According to WC, NbRuSb half-Heusler (biaxial ε_∥ = -3.6%, (001) plane) has a computed band gap of 0.21 eV. At the r²SCAN+U level, rhombohedral Sr₄NiO₆ (R3̄c) (calculated at 600 K) shows a lattice thermal conductivity (a) of 2.2 W/(m K), a lattice thermal conductivity (b) of 2.2 W/(m K) and a lattice thermal conductivity (c) of 2.6 W/(m K). According to r²SCAN+U, trigonal AgNiIrF₆ (P3̄1c) (calculated at 600 K) has a median free path (heat carriers) of 3.8 nm, a median speed (heat carriers) of 1.7 km/s and a median lifetime (heat carriers) of 2.4 ps. At the r2SCAN meta-GGA level, the 99Ru Mössbauer spectrum of BaRuZnP (P4/nmm) shows an isomer shift against Ru metal (Ru) of -0.36 mm/s, a quadrupole coupling (Ru) of 0.47 mm/s, a field gradient Vzz (Ru) of 6.04 ×10²¹ V/m² and a field gradient's asymmetry (Ru) of 0.00. At the r2SCAN meta-GGA level, orthorhombic Ta₂WC₃ (Immm) shows a density of 14.83 g/cm³, an energy above competing phases of 154 meV/atom, a cohesive energy of 8.15 eV/atom and a states at Fermi level of 0.36 per eV per atom. At the r2SCAN meta-GGA level, orthorhombic ordered RhSb₀.₅As₀.₅ (Pmc2₁) shows a plasma frequency of 2.90 eV, a rms Fermi velocity of 3.68 ×10⁵ m/s, a resistivity times mean free path of 25.2 ×10⁻¹⁶ Ω m², a lowest plasma frequency of 2.29 eV, a highest plasma frequency of 3.18 eV and a resistivity times mean free path along best axis of 21.5 ×10⁻¹⁶ Ω m². According to r2SCAN meta-GGA, tetragonal Zr₃Pt₁₂Ga (P4/mmm) has an electrons per atom (filled shells, Ga 4p) of 2.1 and a band centre from the Fermi level (filled shells, Ga 4p) of -4.96 eV. At the r2SCAN meta-GGA level, tetragonal La₅Ga₃ (I4/mcm) shows a volume of 29.9 Å³ per atom. When La5Ga3 (P4/ncc) is measured, the volume is 30.02 Å³/atom (diffraction). According to r2SCAN meta-GGA, CePd2In (P63/mmc) has a mean Bader basin volume (Ce) of 20.9 Å³, a mean Bader basin volume (Pd) of 21.9 Å³ and a mean Bader basin volume (In) of 21.2 Å³. At the r²SCAN+rVV10 level, trigonal LiMgPtGa (P3̄m1) shows a net moment of 0.00 μB per atom. According to HSE06 hybrid DFT, tetragonal PdNi₂Al (P4/mmm) has a volume of 12.7 Å³ per atom. At the r2SCAN meta-GGA level, orthorhombic In₅Sb (Amm2) shows a unscreened plasma energy of free electrons of 6.49 eV, a least unscreened plasma energy over polarisations of 5.45 eV, a lowest plasmon of 11.74 eV, a plasmonic quality −ε1/ε2 at 633 nm of 1.3, a sunlight absorbed by an opaque piece of 17 % and a daylight through a 10 nm film of 14 %. At the r2SCAN meta-GGA level, orthorhombic SrRhGa₂ (Pnma) shows a states at the Fermi level of 0.26 per eV per atom. According to r²SCAN+U, Er₂Mn₂O₇ pyrochlore has a volume of 10.8 Å³ per atom. As measured, Er2Mn2O7 (Fd-3m) has a volume of 10.94 Å³/atom (diffraction). According to HSE06 hybrid DFT, orthorhombic Ta₂Au (Fmmm) has a computed band gap of 0.00 eV. At the r²SCAN+rVV10 with HSE06 band edges level, Mg on Hg's site in MgHg3S4 (P-43m) (in the growth that favours it most) shows a formation energy with Fermi level at valence band top (charge +2) of 0.20 eV and a formation energy with Fermi level at valence band top (charge 0) of -0.01 eV. According to r2SCAN meta-GGA, layered double perovskite La₂CuSnO₆ (calculated at 600 K) has a median free path (heat carriers) of 15 nm, a median speed (heat carriers) of 2.6 km/s and a median lifetime (heat carriers) of 5.1 ps. According to r2SCAN meta-GGA, Ca3Pd3Ge (Cmcm) has a mean Bader basin volume (Ca) of 14.7 Å³, a mean Bader basin volume (Pd) of 28.5 Å³ and a mean Bader basin volume (Ge) of 25.0 Å³. At the r²SCAN with HSE06 band edges level, Oᵢ in monoclinic Al₄TiO₈ (C2/m) shows a zero phonon line (hole capture at charge -2) of 2.14 eV, a relaxation energy (hole capture at charge -2) of 1.23 eV and a classical barrier to nonradiative capture (hole capture at charge -2) of 0.17 eV. According to r2SCAN meta-GGA, orthorhombic LaRh₃SiB (Cmcm) has an interband ε2 (3 eV) of 13 and an interband ε2 (5 eV) of 8.3. According to HSE06 hybrid DFT, neutral V_{Se} (next to 1 Cu, 1 Sc and 2 Zr) in orthorhombic ScCuZrSe₄ (Imma) (28-atom simulation cell) has a computed widest gap near the Fermi level of 0.669 eV and a computed gap between filled and empty levels of 0.000 eV. At the r²SCAN+rVV10 level, the monoclinic BiScSe₃ (101̄) surface (P2₁/m) (top layer Se, then Se and Sc) shows a surface energy of 0.38 J/m². At the r2SCAN meta-GGA level, Ti4N3 (R-3m) shows a colour CIELAB (L*) of 80, a colour CIELAB (a*) of 1, a colour CIELAB (b*) of 7 and a colour CIELAB (C*) of 7. At the r2SCAN meta-GGA level, CrN2 (P63/mmc) shows an energy of formation of -0.33 eV per atom. At the r2SCAN meta-GGA level, Rb2PuSi3O9 (P63/m) shows an energy above hull of 0.0 meV/atom, a cohesive energy of 5.94 eV/atom, a density of 4.50 g/cm³ and a formation energy with spin-orbit coupling of -3.003 eV/atom. At the r²SCAN+rVV10 level, single-layer palladium diselenide in contact with platinum (110) shows a unrelaxed work of separation of 1.904 J/m², a spacing of 2.024 Å, a work function of the contact of 5.371 eV and a change of vacuum level on adding the sheet of -0.478 eV. At the r²SCAN+U level, λ-MnO₂ shows a quadrupole coupling size (O) of 2.37 MHz and a highest NQR line (O) of 0.710 MHz. According to r²SCAN+rVV10 shifted to the HSE06 gap, monoclinic C₈H₂₀N₂NiO₆ (P2₁/c) has a refractive index at long wavelengths of 1.55, an electronic permittivity of 2.41, a refractive index at 589 nm of 1.56, a birefringence at long wavelengths of 0.036, a birefringence at 589 nm of 0.037 and a Abbe number of 73. According to r2SCAN meta-GGA, rhombohedral Zr₂PtNiGe₂ (R3m) has a volume of 18.2 Å³ per atom. According to r2SCAN meta-GGA, the orthorhombic BaP₂O₆ (010) surface (P2₁2₁2₁) (top layer O, then P and 2 O) has an outer atoms move out from slab middle (O) of 0.10 Å. At the r2SCAN meta-GGA level, ε-Fe₂C (P3̄1m) shows an interband ε2 (3 eV) of 15 and an interband ε2 (5 eV) of 9.2. According to r2SCAN meta-GGA, tetragonal BaPt₂Au₄ (I4/mmm) has an energy of formation of -0.37 eV per atom.